Computed values

Q: What does r2SCAN+rVV10 give for C5FeO5 [C2/c] (at 1.5 GPa)?
A: The atomic volume is 13.4 Å3/atom.
When C5FeO5 (C2/c) at ambient pressure is measured, the volume is 16.01 Å³/atom (diffraction).

Q: What does r2SCAN give for wolframite-type ScTaO4 [P2/c]?
A: The phonon contribution to the Helmholtz free energy (T = 50 K) is 71 meV/atom, the phonon contribution to the Helmholtz free energy (T = 100 K) is 69 meV/atom, the phonon contribution to the Helmholtz free energy (T = 200 K) is 62 meV/atom, the phonon contribution to the Helmholtz free energy (T = 298 K) is 47 meV/atom, the phonon contribution to the Helmholtz free energy (T = 600 K) is -34 meV/atom and the phonon contribution to the Helmholtz free energy (T = 1000 K) is -195 meV/atom.